Simulation summary

r²SCAN gives Hf4Mo2Ga3C3 [C2/c] a mean atomic volume of 14.9 Å^3/atom.
r2SCAN+rVV10 predicts that In2Se3 [Cc] has a mean atomic volume of 29.1 Å^3/atom. Measurements on In2Se3 (R-3m) find a volume of 27.85 Å³/atom (diffraction).
r²SCAN gives L12 UIr3 a mean atomic volume of 16.4 Å^3/atom. Experimentally, UIr3 (Pm-3m) has a volume of 16.45 Å³/atom (diffraction).
r²SCAN predicts that Bi5O7I [Ibca] has a mean atomic volume of 20.0 Å^3/atom. When it is measured, the volume is 19.24 Å³/atom (diffraction).